Simulation summary

barium zinc nitride Ba2ZnN2 (I4/mmm) / TPSS / V/N: 22.5 Å^3/atom; vs experimental value: volume = 22.51 Å³/atom (diffraction)
Ba5Hf5Ge2S19 (P21) / r2SCAN+rVV10 / net spin moment: 0.00 Bohr magnetons per atom
MgGeSe3 (R-3) / SCAN (remark: doubtful: it includes the strain energy of another functional's geometry) / E_form: -0.56 eV/atom
AlBN2 (P3m1), +2.4% biaxial strain in the (10-10) plane / GGA-PBE / calculated energy band gap: 3.83 eV
CdCl2-type cadmium(II) bromide, +3% uniaxial strain along [11-20] / PBE+D3(BJ) / wavenumber of the lowest-lying optical phonon at the Brillouin zone centre (negative if imaginary): 74.56 1/cm / mean κ_lat (T = 300 K): 1.421 W/mK / in-plane (⊥ c) lattice thermal conductivity at 300 K: 1.833 W/mK / c-axis lattice thermal conductivity at 300 K: 0.598 W/mK / κl,avg (300 K, no isotope scattering): 1.425 W/mK
antifluorite sodium telluride / HSE06 hybrid DFT / calculated energy band gap: 2.88 eV
zirconium germanate (ZrGeO4) (I41/a) / PBE0@PBE / calculated minimum direct energy gap: 6.859 eV
hexagonal lanthanum oxysulfide (P-3m1), at 8 GPa / DFT-LDA / V/N: 17.7 Å^3/atom; vs experimental value: La2O2S (P-3m1) at ambient pressure: volume = 19.70 Å³/atom (diffraction)